Crystal, Symmetry, System, lab value, Theory, Remark, Result
Au, #225, at 3 GPa, -, PBE+SOC, -, DOS near EF (about ±0.2 eV) 0.291 states/eV per atom; average band velocity magnitude at EF 13.10 10⁵ m/s
AlNi₂Ti, #225, -, -, PBEsol, -, "DOS near EF (about ±0.2 eV) 0.855 states/eV per atom; average band velocity magnitude at EF 3.083 10⁵ m/s; Drude plasma energy ħω_p averaged over directions 4.265 eV; product of resistivity and electron mean free path, averaged over directions 8.879 10⁻¹⁶ Ω m²"
RuW₃, #221, in the W₃Ni lattice, -, LDA, -, DOS near EF (about ±0.2 eV) 0.896 states/eV per atom; average band velocity magnitude at EF 6.469 10⁵ m/s
face-centered cubic Li, -, -, Li (Im-3m): plasma energy 6.4 eV (by fitting optical data), r2SCAN, -, "DOS near EF (about ±0.2 eV) 0.458 states/eV per atom; average band velocity magnitude at EF 8.779 10⁵ m/s; Drude plasma energy ħω_p averaged over directions 6.907 eV; product of resistivity and electron mean free path, averaged over directions 9.575 10⁻¹⁶ Ω m²"
TaHfC2, P4/mmm, on the lattice of TaNbC2, -, r2SCAN, -, DOS near EF (about ±0.2 eV) 0.242 states/eV per atom; average band velocity magnitude at EF 8.690 10⁵ m/s
cubic ScN, -, at 1.5 GPa, -, LDA, -, DOS near EF (about ±0.2 eV) 0.034 states/eV per atom
Hf3TiN4, P-6m2, -, -, r2SCAN, -, DOS near EF (about ±0.2 eV) 0.276 states/eV per atom
MoC2, P6/mmm, on the lattice of MoB2, -, PBE, -, DOS near EF (about ±0.2 eV) 0.720 states/eV per atom; average band velocity magnitude at EF 5.872 10⁵ m/s
θ-TaN, #187, +4.5% uniaxial strain parallel to [0001], -, PBEsol, -, DOS near EF (about ±0.2 eV) 0.033 states/eV per atom; E(ε) − E(0) 49.64 meV/atom; axial stress under uniaxial loading (tensile positive) 32.40 GPa
Au₃Cu, #221, in the LiAu₃ lattice, -, PBEsol, doubtful, DOS near EF (about ±0.2 eV) 0.323 states/eV per atom
α-Ga, -, -1% uniaxial strain parallel to [100], -, r2SCAN, -, "DOS near EF (about ±0.2 eV) 0.140 states/eV per atom; Drude plasma energy ħω_p averaged over directions 5.280 eV; product of resistivity and electron mean free path, averaged over directions 22.34 10⁻¹⁶ Ω m²; axial stress under uniaxial loading (tensile positive) -0.929 GPa"
NiPt₃Ge₂Si₂, #6, +1.2% uniaxial strain parallel to [010], -, PBE, -, DOS near EF (about ±0.2 eV) 0.293 states/eV per atom; axial stress under uniaxial loading (tensile positive) 1.554 GPa
CdAu3, Pm-3m, -, -, LDA, -, DOS near EF (about ±0.2 eV) 0.301 states/eV per atom; average band velocity magnitude at EF 11.77 10⁵ m/s; VRH shear modulus G 24.93 GPa; VRH Young's modulus 71.21 GPa; second-order elastic constant C11 184.6 GPa; second-order elastic constant C12 155.6 GPa
Ag₃Sb, #164, -, -, PBEsol, -, "DOS near EF (about ±0.2 eV) 0.311 states/eV per atom; Drude plasma energy ħω_p averaged over directions 8.051 eV; Drude ħω_p (ab-plane component) 8.456 eV; free-carrier plasma energy in the c direction 7.172 eV; product of resistivity and electron mean free path, averaged over directions 9.638 10⁻¹⁶ Ω m²; bulk resistivity × MFP, basal plane 8.843 10⁻¹⁶ Ω m²"
SnAg₂, #225, -, -, PBE, -, DOS near EF (about ±0.2 eV) 0.407 states/eV per atom; average band velocity magnitude at EF 10.75 10⁵ m/s
delta′-NbN, P63/mmc, "+2% biaxial strain in the (0001) plane, other dimensions held", -, PBE, -, DOS near EF (about ±0.2 eV) 0.229 states/eV per atom; average band velocity magnitude at EF 4.452 10⁵ m/s; E(ε) − E(0) 19.40 meV/atom; mean biaxial stress (tension positive) 14.39 GPa
RuCu2, I4/mmm, -, -, PW91, -, DOS near EF (about ±0.2 eV) 0.805 states/eV per atom; average band velocity magnitude at EF 4.235 10⁵ m/s
PtCu3, Pm-3m, -0.75% biaxial strain in the (111) plane, -, r2SCAN, -, "DOS near EF (about ±0.2 eV) 0.419 states/eV per atom; average band velocity magnitude at EF 5.669 10⁵ m/s; Drude plasma energy ħω_p averaged over directions 6.840 eV; Drude ħω_p (ab-plane component) 6.944 eV; free-carrier plasma energy in the c direction 6.627 eV; product of resistivity and electron mean free path, averaged over directions 8.817 10⁻¹⁶ Ω m²"
VS2, -, "sheet, two layers, parallel, S over S", -, LDA, -, DOS near EF (about ±0.2 eV) 0.968 states/eV per atom; largest single-site spin moment (m_max) 0.000 μ_B
CuAlTi₂, #99, -, -, PBEsol, "doubtful: the average over energy may be far from the value at the Fermi level itself, and can even change the other way", DOS near EF (about ±0.2 eV) 0.816 states/eV per atom
MoTiTa, #156, in the TaWMo lattice, -, PBEsol, -, "DOS near EF (about ±0.2 eV) 1.143 states/eV per atom; Drude plasma energy ħω_p averaged over directions 5.267 eV; Drude ħω_p (ab-plane component) 4.938 eV; free-carrier plasma energy in the c direction 5.870 eV; product of resistivity and electron mean free path, averaged over directions 7.445 10⁻¹⁶ Ω m²; bulk resistivity × MFP, basal plane 8.046 10⁻¹⁶ Ω m²"
B2 MgLi, #221, -, -, LDA, -, DOS near EF (about ±0.2 eV) 0.407 states/eV per atom; average band velocity magnitude at EF 9.142 10⁵ m/s
NiSi2, Fm-3m, at 8 GPa, -, PBE, -, DOS near EF (about ±0.2 eV) 0.289 states/eV per atom; average band velocity magnitude at EF 6.514 10⁵ m/s
BP, #194, -, -, PBEsol, -, DOS near EF (about ±0.2 eV) 0.268 states/eV per atom; average band velocity magnitude at EF 10.48 10⁵ m/s; E − EZB 1116 meV/atom
TiWCSi, #25, -, -, revTPSS, -, DOS near EF (about ±0.2 eV) 0.723 states/eV per atom; average band velocity magnitude at EF 2.643 10⁵ m/s
Y₂C, #166, -1% (0001) biaxial strain, -, r2SCAN, -, "DOS near EF (about ±0.2 eV) 0.767 states/eV per atom; average band velocity magnitude at EF 2.449 10⁵ m/s; Drude plasma energy ħω_p averaged over directions 2.468 eV; Drude ħω_p (ab-plane component) 2.817 eV; free-carrier plasma energy in the c direction 1.550 eV; product of resistivity and electron mean free path, averaged over directions 20.39 10⁻¹⁶ Ω m²"
ZnCu, #221, in the AuZn lattice, "unstrained ZnCu (Pm-3m): shear modulus 36.9 GPa (298 K, Hill average of single-crystal elastic constants, ultrasonic), C11 129.1 GPa (single crystal), C12 109.7 GPa (single crystal); unstrained ZnCu (bcc): Young's modulus 98.067 GPa (polycrystal)", PBEsol, -, DOS near EF (about ±0.2 eV) 0.280 states/eV per atom; average band velocity magnitude at EF 13.13 10⁵ m/s; VRH shear modulus G 13.95 GPa; VRH Young's modulus 37.00 GPa; second-order elastic constant C11 37.20 GPa; second-order elastic constant C12 34.45 GPa
TaSiC₂, #156, -, -, MS2, -, DOS near EF (about ±0.2 eV) 0.468 states/eV per atom; average band velocity magnitude at EF 3.350 10⁵ m/s
Ru₂La, #227, in the LaAl₂ lattice, -, PBE, -, DOS near EF (about ±0.2 eV) 1.730 states/eV per atom
B2 TiRu, Pm-3m, -, -, r2SCAN, -, "DOS near EF (about ±0.2 eV) 0.239 states/eV per atom; average band velocity magnitude at EF 6.696 10⁵ m/s; Drude plasma energy ħω_p averaged over directions 4.707 eV; product of resistivity and electron mean free path, averaged over directions 16.58 10⁻¹⁶ Ω m²"
ZrHfCO, #156, -, -, WC, -, DOS near EF (about ±0.2 eV) 0.241 states/eV per atom; average band velocity magnitude at EF 4.193 10⁵ m/s
gamma-Cu3Sn, Fm-3m, -, -, PBE, -, DOS near EF (about ±0.2 eV) 0.220 states/eV per atom; average band velocity magnitude at EF 12.11 10⁵ m/s